{"compound": "TlAuH2Cl8", "space_group": "P-1", "method": "HSE06 hybrid DFT", "theoretical smallest direct band-gap energy Eg,dir [eV]": 2.91, "theoretical band gap including spin-orbit coupling [eV]": 2.90, "theoretical direct gap Eg,dir with spin-orbit coupling included [eV]": 2.93}
{"compound": "CaTa2N4", "space_group": "Cmcm", "method": "HSE06 hybrid DFT", "theoretical smallest direct band-gap energy Eg,dir [eV]": 1.65, "theoretical band gap including spin-orbit coupling [eV]": 1.16, "theoretical direct gap Eg,dir with spin-orbit coupling included [eV]": 1.66}
{"compound": "HgCdBr4", "space_group": "P-4m2, no. 115", "method": "HSE06 hybrid DFT", "theoretical smallest direct band-gap energy Eg,dir [eV]": 2.86, "theoretical band gap including spin-orbit coupling [eV]": 2.70, "theoretical direct gap Eg,dir with spin-orbit coupling included [eV]": 2.70}
{"compound": "α-Ga4GeO8", "method": "HSE06 hybrid DFT", "theoretical smallest direct band-gap energy Eg,dir [eV]": 4.27}
{"compound": "Y3BO6", "space_group": "Cmc2_1, no. 36", "method": "HSE06 hybrid DFT", "theoretical smallest direct band-gap energy Eg,dir [eV]": 6.13, "theoretical band gap including spin-orbit coupling [eV]": 6.09}
{"compound": "RbHCl", "space_group": "P2_1/c, no. 14", "method": "HSE06 hybrid DFT", "theoretical smallest direct band-gap energy Eg,dir [eV]": 6.65, "theoretical band gap including spin-orbit coupling [eV]": 6.59}
{"compound": "Na3LiTh2S6", "space_group": "C2/m, no. 12", "method": "HSE06 hybrid DFT", "theoretical smallest direct band-gap energy Eg,dir [eV]": 3.74, "theoretical band gap including spin-orbit coupling [eV]": 3.73, "theoretical direct gap Eg,dir with spin-orbit coupling included [eV]": 3.73}
{"compound": "In2WO6", "space_group": "P2_12_12_1, no. 19", "method": "HSE06 hybrid DFT", "theoretical smallest direct band-gap energy Eg,dir [eV]": 4.20, "theoretical band gap including spin-orbit coupling [eV]": 4.12, "theoretical direct gap Eg,dir with spin-orbit coupling included [eV]": 4.12}
{"compound": "CaCdSnO4", "space_group": "Imma, no. 74", "method": "HSE06 hybrid DFT", "theoretical smallest direct band-gap energy Eg,dir [eV]": 3.08, "theoretical band gap including spin-orbit coupling [eV]": 2.99, "theoretical direct gap Eg,dir with spin-orbit coupling included [eV]": 3.08}
{"compound": "Rb2LiPuBr5", "space_group": "Cmc21", "method": "r²SCAN+U", "theoretical smallest direct band-gap energy Eg,dir [eV]": 0.56, "theoretical band gap including spin-orbit coupling [eV]": 0.20}
{"compound": "stibnite Sb2S3", "space_group": "Pnma", "experiment": "smallest direct gap 1.72 eV (single crystal, direct, optical absorption), band gap 1.7 eV (orthorhombic stibnite, single crystal, optical absorption)", "method": "GW (G0W0 from r²SCAN)", "theoretical smallest direct band-gap energy Eg,dir [eV]": 2.05, "quasiparticle renormalization factor Z at the VBM": 0.76, "quasiparticle renormalization factor Z at the CBM": 0.78, "theoretical band gap including spin-orbit coupling [eV]": 1.86, "theoretical direct gap Eg,dir with spin-orbit coupling included [eV]": 1.93}
{"compound": "VSe2", "space_group": "Fmm2, no. 42", "method": "HSE06 hybrid DFT", "theoretical smallest direct band-gap energy Eg,dir [eV]": 0.89}
{"compound": "zincblende MgTe", "experiment": "band gap 3.5 eV (quoted in the Experimental column of Table 1), band gap 3.4 eV (zincblende, direct, low temperature); MgTe (wurtzite, P63mc): density 3.85 g/cm³", "method": "HSE06+D3", "theoretical smallest direct band-gap energy Eg,dir [eV]": 3.52, "theoretical band gap including spin-orbit coupling [eV]": 3.20, "theoretical density [g cm⁻³]": 3.93, "energy above the lowest-energy combination of other phases [meV per atom]": 68}
{"compound": "CsCl-type CsI", "space_group": "Pm-3m", "system": "on the r2SCAN+rVV10 structure", "experiment": "band gap 6.2 eV", "method": "HSE06 with spin-orbit coupling", "theoretical smallest direct band-gap energy Eg,dir [eV]": 4.69}
{"compound": "RbLiUTe3", "space_group": "Cmcm, no. 63", "method": "HSE06 hybrid DFT", "theoretical smallest direct band-gap energy Eg,dir [eV]": 1.88}
{"compound": "C12H23Al2NO", "space_group": "P-1, no. 2", "method": "HSE06 hybrid DFT", "theoretical smallest direct band-gap energy Eg,dir [eV]": 5.05, "theoretical band gap including spin-orbit coupling [eV]": 5.03}
{"compound": "Rb3MgGe2Br9", "space_group": "P-3m1, no. 164", "method": "HSE06 hybrid DFT", "theoretical smallest direct band-gap energy Eg,dir [eV]": 2.57, "theoretical band gap including spin-orbit coupling [eV]": 2.48}
{"compound": "SrCaSn", "space_group": "Pnma, no. 62", "method": "HSE06 hybrid DFT", "theoretical smallest direct band-gap energy Eg,dir [eV]": 0.68}
{"compound": "1T-ZrSe2", "space_group": "P-3m1", "experiment": "smallest direct gap 1.61 eV", "method": "DFT (PBE)", "theoretical smallest direct band-gap energy Eg,dir [eV]": 1.11}
{"compound": "SnGeTeSe", "space_group": "Pmn2_1, no. 31", "method": "HSE06 hybrid DFT", "theoretical smallest direct band-gap energy Eg,dir [eV]": 1.16}
{"compound": "Ag3MnF7", "space_group": "Cm, no. 8", "method": "r²SCAN+U", "theoretical smallest direct band-gap energy Eg,dir [eV]": 0.21}
{"compound": "Cs2Pb2I5Br", "space_group": "Amm2", "method": "r²SCAN+rVV10", "theoretical smallest direct band-gap energy Eg,dir [eV]": 1.83, "theoretical band gap including spin-orbit coupling [eV]": 0.86}
{"compound": "Tl3VSe2S2", "space_group": "Fmm2, no. 42", "method": "HSE06 hybrid DFT", "theoretical smallest direct band-gap energy Eg,dir [eV]": 2.05, "theoretical band gap including spin-orbit coupling [eV]": 2.00, "theoretical direct gap Eg,dir with spin-orbit coupling included [eV]": 2.00}
{"compound": "C20H24N4O6", "space_group": "P-1", "method": "r²SCAN+rVV10", "theoretical smallest direct band-gap energy Eg,dir [eV]": 3.40}